{"compound": "MnVO4", "space_group": "P21/m", "method": "DFT-PBE", "maximum local magnetic moment [μB]": 3.05, "spontaneous magnetization [T]": 0.00, "E(lowest non-FM order) − E(FM) [meV per magnetic atom]": -30}
{"compound": "Ca4SO3", "space_group": "Pm-3m", "method": "PET-MAD-S 1.6 (machine-learned potential)", "remark": "doubtful: the cell and its end members may not have kept one structure", "energy relative to the composition-weighted average of CaO and CaS in their Fm-3m forms [meV per atom]": 256.5}
{"compound": "SrMnO3", "space_group": "No. 221", "observed": "SrMnO3 (4H hexagonal perovskite, P63/mmc): band gap 2.5 eV (film, UV-Vis transmission)", "method": "G0W0 from HSE06", "minimum spin-conserving direct band gap (HSE06+G0W0) [eV]": 2.52, "spin splitting of the conduction band edge (HSE06+G0W0) [eV]": 0.00, "G0W0 quasiparticle band gap with an HSE06 starting point [eV]": 2.52, "valence band edge spin splitting (HSE06+G0W0) [eV]": 0.00}
{"compound": "MgTi2O2(AsO4)2", "space_group": "P21/c", "method": "DFT-r2SCAN", "density ρ [g/cm³]": 3.81, "formation energy ΔE_cp relative to the most competing phases [meV per atom]": 14, "atomization energy per atom [eV atom⁻¹]": 5.37}
{"compound": "ordered In0.5Al0.5N", "space_group": "No. 156", "system": "+0.8% equibiaxial strain in (0001)", "observed": "In0.5Al0.5N (alloy, wurtzite, P63mc): optical gap 2.56 eV (film, sputtered on sapphire, degenerate n-type 10^20-10^21 cm-3, Burstein-Moss shifted)", "method": "HSE06@PBE", "computed band gap [eV]": 2.1}
{"compound": "CsCl-type LaIn", "space_group": "Pm-3m", "method": "DFT-PBEsol", "mean atomic volume [Å³ per atom]": 30}
{"compound": "Cs3Cu2O4", "space_group": "No. 63", "method": "r²SCAN+rVV10", "density ρ [g/cm³]": 5.51, "formation energy ΔE_cp relative to the most competing phases [meV per atom]": 1, "atomization energy per atom [eV atom⁻¹]": 3.67}
{"compound": "CdTe, doped with 10^17.8 cm⁻³ As, grown at 420 °C with anion share 0.2", "method": "r²SCAN", "log10 hole carrier concentration (cm-3)": 17.67, "acceptor level measured from the valence-band edge [eV]": 0.0518, "log₁₀ solid solubility (cm⁻³)": 18.84, "supersaturation (μ − μ_sat) [eV]": -0.282}
{"compound": "CsIrPtAs2", "space_group": "I-4m2", "method": "isotropic Eliashberg theory in PBEsol", "isotropic Eliashberg T_c [K]": 4.3}
{"compound": "BaLuAuSe3", "space_group": "No. 63", "method": "r²SCAN+rVV10", "density ρ [g/cm³]": 8.01, "formation energy ΔE_cp relative to the most competing phases [meV per atom]": 38, "atomization energy per atom [eV atom⁻¹]": 4.81}
{"compound": "Sn9Si16O30S20", "space_group": "No. 5", "method": "r²SCAN+rVV10", "formation energy ΔE_cp relative to the most competing phases [meV per atom]": 50}
{"compound": "Zn(HSeO3)2·2H2O", "space_group": "No. 14", "method": "r²SCAN+rVV10", "magnetization M [μB/atom]": 0.0}
{"compound": "ZrCrSi", "space_group": "No. 62", "method": "DFT-r2SCAN", "mean atomic volume [Å³ per atom]": 16}
{"compound": "YIrB", "space_group": "No. 198", "method": "DFT-PBE", "mean atomic volume [Å³ per atom]": 16}
{"compound": "Ti2Nb3Ge3", "space_group": "No. 143", "method": "DFT-r2SCAN", "density ρ [g/cm³]": 7.38, "atomization energy per atom [eV atom⁻¹]": 5.63, "electronic DOS g(E_F) [per eV per atom]": 0.59}
{"compound": "layered LiRhO2", "method": "DFT-PBEsol", "Hill-averaged shear modulus G_H [GPa]": 51.55, "Hill-averaged Young's modulus [GPa]": 136.8, "single-crystal elastic constant C11 [GPa]": 261.3, "single-crystal elastic constant C12 [GPa]": 122.6, "single-crystal elastic constant C13 [GPa]": 76.71, "single-crystal elastic constant C33 [GPa]": 163.7}
{"compound": "Li2LaAs2", "space_group": "No. 164", "method": "DFT-r2SCAN", "ΔH_f [eV atom⁻¹]": -1.0}
{"compound": "NiB3P5", "space_group": "Pmma", "method": "DFT-PBE", "ΔH_f [eV atom⁻¹]": -0.4}
{"compound": "trigonal Te", "space_group": "No. 154", "system": "under uniaxial strain of +0.8% in the [1-100] direction", "observed": "unstrained Te (P3221): highest zone-centre phonon 141 cm⁻¹ (Raman at room temperature)", "method": "r²SCAN+D3(BJ)", "remark": "without LO-TO splitting", "maximum zone-center phonon frequency (no LO-TO splitting) [cm^-1]": 138}
{"compound": "K2AgV2F14", "space_group": "P21", "method": "r²SCAN+U+rVV10", "computed direct gap E_g^dir [eV]": 0.91}
{"compound": "Pb5Ti6O15(SeO3)2", "space_group": "No. 166", "method": "DFT-HSE06", "computed band gap [eV]": 3.0}
{"compound": "SrCaSi", "space_group": "No. 62", "method": "LAK", "density ρ [g/cm³]": 2.54, "formation energy ΔE_cp relative to the most competing phases [meV per atom]": 52}
{"compound": "Hg9O6Br2", "space_group": "No. 2", "method": "r²SCAN+D4", "density ρ [g/cm³]": 10.02, "formation energy ΔE_cp relative to the most competing phases [meV per atom]": 44}
{"compound": "tetragonal Pt2Si", "system": "-3% equibiaxial strain in (001)", "observed": "Pt2Si (I4/mmm): resistivity 35.2 μΩ cm (film, 295 K, four-point probe)", "method": "DFT-PBEsol", "wavenumber of the lowest-lying optical phonon at the Brillouin zone centre (negative if imaginary) [cm^-1]": 115.9, "phonon-limited basal-plane resistivity at room temperature [micro-ohm cm]": 4.167, "c-axis ρ_e-ph at room temperature [micro-ohm cm]": 3.346, "total EPC strength λ": 0.237, "mean free path l_e of conduction electrons at room temperature [nm]": 30.51}
{"compound": "C15 YIr2", "space_group": "Fd-3m", "method": "DFT-r2SCAN", "intrinsic resistivity at 300 K [micro-ohm cm]": 74}
{"compound": "NaMgCoH6", "space_group": "No. 216", "method": "DFT-PBEsol", "ΔH_f [eV atom⁻¹]": -0.3}
{"compound": "ordered Ga0.5Al1.5O3", "space_group": "No. 6", "system": "+1.6% equibiaxial strain in (001)", "observed": "Ga0.5Al1.5O3 (alloy, R-3c): band gap 7.88 eV (film, XPS energy-loss onset)", "method": "HSE06@PBE", "computed band gap [eV]": 4.8}
{"compound": "K2CuAuCl6", "space_group": "No. 12", "method": "DFT-HSE06", "computed direct gap E_g^dir [eV]": 1.04}
{"compound": "HfOsP", "space_group": "P-62m", "method": "PBEsol, Reuss's bound at 300 K", "PBEsol Reuss bulk modulus K_R at room temperature [GPa]": 247}
{"compound": "LiAgS", "space_group": "No. 12", "method": "DFT-HSE06", "computed direct gap E_g^dir [eV]": 1.78}
{"compound": "Ga4AsSb3", "space_group": "P-43m", "method": "DFT-PBE", "ΔH_f [eV atom⁻¹]": -0.2}
{"compound": "Ba2NF", "space_group": "No. 166", "method": "r²SCAN+rVV10", "density ρ [g/cm³]": 5.68, "formation energy ΔE_cp relative to the most competing phases [meV per atom]": -17, "atomization energy per atom [eV atom⁻¹]": 4.56}